First-principles data

MgTa2O6 in P42/mnm by r2SCAN -> band gap pressure coefficient 16.5 meV/GPa, calculated band-gap deformation potential dE_g/d ln V -3.21 eV, calculated direct band gap deformation potential ∂Eg,dir/∂ln V -3.97 eV, bulk modulus B 195 GPa; vs experiment: bulk modulus 205.8 GPa (powder, high-pressure synchrotron X-ray diffraction)
rhombohedral Pb2EuI6 in R-3m by r2SCAN+rVV10 -> band gap pressure coefficient 102 meV/GPa, calculated band-gap deformation potential dE_g/d ln V -1.38 eV, calculated direct band gap deformation potential ∂Eg,dir/∂ln V -1.38 eV, d ln M/d ln V -0.01, bulk modulus B 13.6 GPa
C20H14ClN in P-1 by r2SCAN+rVV10 -> band gap pressure coefficient -87.4 meV/GPa, calculated band-gap deformation potential dE_g/d ln V 0.85 eV, calculated direct band gap deformation potential ∂Eg,dir/∂ln V 0.84 eV, bulk modulus B 9.7 GPa
Na6MnSe4 in P63mc by r2SCAN+rVV10 -> band gap pressure coefficient 63.9 meV/GPa, calculated band-gap deformation potential dE_g/d ln V -1.84 eV, calculated direct band gap deformation potential ∂Eg,dir/∂ln V -1.84 eV, d ln M/d ln V 0.02, bulk modulus B 28.9 GPa
CuS2O6F2 in P-1 by r2SCAN+rVV10 -> band gap pressure coefficient -35.6 meV/GPa, calculated band-gap deformation potential dE_g/d ln V 0.80 eV, calculated direct band gap deformation potential ∂Eg,dir/∂ln V 0.77 eV, d ln M/d ln V 0.01, bulk modulus B 22.4 GPa
YSc3C2S2 in P3m1 by r2SCAN -> band gap pressure coefficient -21.3 meV/GPa, calculated band-gap deformation potential dE_g/d ln V 2.70 eV, calculated direct band gap deformation potential ∂Eg,dir/∂ln V 2.16 eV, bulk modulus B 127 GPa
rhombohedral CoGeTe3 in R-3 by r2SCAN+rVV10 -> band gap pressure coefficient -245 meV/GPa, calculated band-gap deformation potential dE_g/d ln V 6.47 eV, calculated direct band gap deformation potential ∂Eg,dir/∂ln V 3.37 eV, bulk modulus B 26.4 GPa
orthorhombic Zn2GeAs4 in Pnma by r2SCAN -> band gap pressure coefficient 2.4 meV/GPa, calculated band-gap deformation potential dE_g/d ln V -0.14 eV, calculated direct band gap deformation potential ∂Eg,dir/∂ln V -1.41 eV, bulk modulus B 58.7 GPa
CuCd2GaS4 in Cm by r2SCAN -> band gap pressure coefficient 59.4 meV/GPa, calculated band-gap deformation potential dE_g/d ln V -3.77 eV, calculated direct band gap deformation potential ∂Eg,dir/∂ln V -3.77 eV, bulk modulus B 63.5 GPa
orthorhombic Sr4FeSbO8 in Cmmm by r2SCAN+U -> band gap pressure coefficient 6.4 meV/GPa, calculated band-gap deformation potential dE_g/d ln V -0.80 eV, calculated direct band gap deformation potential ∂Eg,dir/∂ln V -0.96 eV, d ln M/d ln V 0.02, bulk modulus B 125 GPa
monoclinic LiNb3O8 in Cm by r2SCAN -> band gap pressure coefficient 21.4 meV/GPa, calculated band-gap deformation potential dE_g/d ln V -2.58 eV, calculated direct band gap deformation potential ∂Eg,dir/∂ln V -2.89 eV, bulk modulus B 120 GPa
tetragonal ScTaVO6 in P42nm by r2SCAN+U -> band gap pressure coefficient -2.4 meV/GPa, calculated band-gap deformation potential dE_g/d ln V 0.54 eV, calculated direct band gap deformation potential ∂Eg,dir/∂ln V 0.58 eV, d ln M/d ln V 0.51, bulk modulus B 229 GPa
Al2Te3 in Cc by r2SCAN+rVV10 -> band gap pressure coefficient -102 meV/GPa, calculated band-gap deformation potential dE_g/d ln V 3.08 eV, calculated direct band gap deformation potential ∂Eg,dir/∂ln V 2.53 eV, bulk modulus B 30.3 GPa
hexagonal K3Mo2O7Br in P63/mmc by r2SCAN -> band gap pressure coefficient 32.6 meV/GPa, calculated band-gap deformation potential dE_g/d ln V -0.90 eV, calculated direct band gap deformation potential ∂Eg,dir/∂ln V -0.90 eV, bulk modulus B 27.6 GPa
monoclinic AgMg2InSe4 in Cm by r2SCAN+rVV10 -> band gap pressure coefficient 50.3 meV/GPa, calculated band-gap deformation potential dE_g/d ln V -2.36 eV, calculated direct band gap deformation potential ∂Eg,dir/∂ln V -2.37 eV, bulk modulus B 46.9 GPa
monoclinic BaAsS2 in P21/c by r2SCAN+rVV10 -> band gap pressure coefficient 6.6 meV/GPa, calculated band-gap deformation potential dE_g/d ln V -0.21 eV, bulk modulus B 32.7 GPa
orthorhombic MgCoSnO4 in Imma by r2SCAN+U -> band gap pressure coefficient 15.0 meV/GPa, calculated band-gap deformation potential dE_g/d ln V -2.28 eV, calculated direct band gap deformation potential ∂Eg,dir/∂ln V -2.28 eV, d ln M/d ln V 0.06, bulk modulus B 153 GPa
tetragonal KH4F5 in I41/a by r2SCAN -> band gap pressure coefficient 110 meV/GPa, calculated band-gap deformation potential dE_g/d ln V -1.54 eV, calculated direct band gap deformation potential ∂Eg,dir/∂ln V -1.54 eV, bulk modulus B 14.0 GPa
rhombohedral Ti(SeO3)2 in R3 by r2SCAN+rVV10 -> band gap pressure coefficient -92.5 meV/GPa, calculated band-gap deformation potential dE_g/d ln V 2.53 eV, calculated direct band gap deformation potential ∂Eg,dir/∂ln V 1.90 eV, bulk modulus B 27.3 GPa
K2Na2Eu4Ta2O13 in C2/c by r2SCAN -> band gap pressure coefficient 5.5 meV/GPa, calculated band-gap deformation potential dE_g/d ln V -0.48 eV, calculated direct band gap deformation potential ∂Eg,dir/∂ln V -0.51 eV, d ln M/d ln V 0.11, bulk modulus B 87.6 GPa
monoclinic SnV3O8 in Cm by r2SCAN+U -> band gap pressure coefficient -13.6 meV/GPa, calculated band-gap deformation potential dE_g/d ln V 2.23 eV, d ln M/d ln V 0.44, bulk modulus B 164 GPa
monoclinic ordered Zr0.5Ti0.5S2 in P2/m by r2SCAN+rVV10 -> band gap pressure coefficient -143 meV/GPa, calculated band-gap deformation potential dE_g/d ln V 4.46 eV, bulk modulus B 31.3 GPa
monoclinic Cs4Sb2O5 in Cm by r2SCAN+rVV10 -> band gap pressure coefficient -6.7 meV/GPa, calculated band-gap deformation potential dE_g/d ln V 0.17 eV, calculated direct band gap deformation potential ∂Eg,dir/∂ln V 0.17 eV, bulk modulus B 24.5 GPa
orthorhombic Cs2MgH4 in Pnma by r2SCAN -> band gap pressure coefficient 22.5 meV/GPa, calculated band-gap deformation potential dE_g/d ln V -0.28 eV, calculated direct band gap deformation potential ∂Eg,dir/∂ln V -0.41 eV, bulk modulus B 12.6 GPa